* copper(II) chloride in P2_1/c, No. 14: r²SCAN+rVV10 formation enthalpy -0.8 eV/atom [observed: CuCl2 (C2/m): formation enthalpy = -220.1 kJ/mol (298 K)]
* LaZnKH6 in P3m1, No. 156, neutral K vacancy defect (Vac_K), 54-atom supercell, elemental reference states: r²SCAN ΔEf 2.4 eV
* rock-salt lanthanum antimonide, -2% biaxial strain parallel to (001): r²SCAN average volume per atom 34 Å3/atom [observed: unstrained LaSb (Fm-3m): volume = 34.35 Å³/atom (diffraction)]
* AlMo2N in P6_3/mmc, No. 194: GGA-PBE (remark: doubtful: it includes the strain energy of another functional's geometry) formation enthalpy -0.3 eV/atom
* Cr5Mn2O12 in P-1, No. 2: r²SCAN+U (remark: the magnetic order is undecided) magnetization M 0.9 Bohr magnetons per atom
* Si with 20% Ge, doped with 10^19.5 cm⁻³ Ga, grown at 800 °C: r²SCAN (remark: an upper limit) log₁₀(compensating charge density/cm⁻³) 12
* Ga2SeS in P3m1, No. 156, freestanding sheet, 3-layer slab: HSE06@PBE computed band-gap energy 2.3 eV
* NbTaC2 in P-6m2, No. 187: r²SCAN lowest zone-centre optic mode frequency (negative when imaginary) 98.33 1/cm
* ThBa2S6 in I4_1/amd, No. 141: r²SCAN+rVV10 magnetization M 0.0 Bohr magnetons per atom
* Mg3Sb2 in P-3m1, at 2 GPa: GGA-PBEsol arithmetic mean of the Voigt and Reuss shear moduli 22.04 GPa, E_VRH 58.19 GPa, c11 86.68 GPa, c12 47.67 GPa, c13 30.66 GPa, c33 93.52 GPa [observed: Mg3Sb2 (P-3m1) at ambient pressure: shear modulus = 15.7 GPa (resonant ultrasound spectroscopy), Young's modulus = 41 GPa (approximate value)]
* Be2MgP2 in P-3m1, No. 164: PET-OMAD, Reuss's bound at 300 K (on a structure that the potential relaxed and DFT didn't) MLIP-predicted bulk modulus (Reuss average) at 300 K 87 GPa
* Cu2MgSnS4 in I-42m: r²SCAN+rVV10 ρ 4.06 g cm⁻³, energy relative to competing phases 27 meV atom⁻¹, E_coh per atom 3.96 eV/atom
* BiLaO3 in Pnma, No. 62: r²SCAN+rVV10 magnetization M 0.0 Bohr magnetons per atom
* InScN2 in R3m, No. 160, 2.5 GPa: vdW-DF-cx average volume per atom 15 Å3/atom
* 6H-lead iodide: r²SCAN+rVV10 ρ 6.02 g cm⁻³, energy relative to competing phases -732 meV atom⁻¹, E_coh per atom 2.74 eV/atom [observed: PbI2 (P-3m1): cohesive energy = 2.02 eV per atom (heats of formation); PbI2 (hexagonal (brucite type), P-3m1): density = 6.16 g/cm³]
* AlIn2P2As in I-4m2: GGA-PBEsol (remark: doubtful) relative permittivity εr (electronic contribution, averaged over directions) 11.23, isotropically averaged refractive index n(λ → ∞) 3.351
* barium titanium sulfide in P6_3mc, No. 186: r²SCAN magnetization M 0.0 Bohr magnetons per atom
* lithium orthoantimonate in P-1, No. 2: r²SCAN average volume per atom 9 Å3/atom [observed: Li3SbO4 (P2/c): volume = 9.49 Å³/atom (293 K, diffraction)]
* GdAgGe in P-62m: r²SCAN absolute spin polarisation at the Fermi level 13 %
* Mo2S2SeTe in P3m1, No. 156, +2% uniaxial deformation along [0001]: PBE0@PBE computed Eg^dir 1.777 eV
* B1 sodium hydride, 12 GPa: GGA-PBEsol computed Eg^dir 5.107 eV
* Cu2MoS4 in I-42m: GGA-PBE ρ 3.35 g cm⁻³, energy relative to competing phases 30 meV atom⁻¹, E_coh per atom 4.12 eV/atom
* potassium hexachlorotechnetate in Fm-3m, No. 225: r²SCAN computed Eg^dir 2.14 eV
* IrCaB in Cmce, No. 64: GGA-PBE average volume per atom 18 Å3/atom